Calculations on cubic RbBH4 in F-43m with r2SCAN+D4 yield a shear modulus (isotropic average) of 9.10 GPa, a tensile modulus (isotropic) of 22.7 GPa, an isotropic Poisson's ratio of 0.248, a C11 of 37.3 GPa, a C12 of 3.9 GPa and a C13 of 3.9 GPa.
Calculations on Mn5Si3O12 in Ia-3d with r2SCAN+D3 (remark: D3 may have made this false) yield a shear modulus (isotropic average) of 47.3 GPa, a tensile modulus (isotropic) of 129 GPa and an isotropic Poisson's ratio of 0.366.
With OFR2, we obtain for thiospinel ZnCr2S4 a shear modulus (isotropic average) of 42.6 GPa, a tensile modulus (isotropic) of 112 GPa, an isotropic Poisson's ratio of 0.312, a C11 of 145 GPa, a C12 of 76.1 GPa and a C13 of 76.1 GPa.
With SCAN, we obtain for Nb2AlC MAX phase in P6_3/mmc, hexagonal a shear modulus (isotropic average) of 120 GPa, a tensile modulus (isotropic) of 296 GPa, an isotropic Poisson's ratio of 0.237, a C11 of 332 GPa, a C12 of 109 GPa and a C13 of 124 GPa. In experiments on Nb2AlC (P63/mmc), the shear modulus is 117 GPa, the Young's modulus is 294 GPa (polycrystal) and the Poisson's ratio is 0.21 (polycrystal, ultrasonic speeds of sound).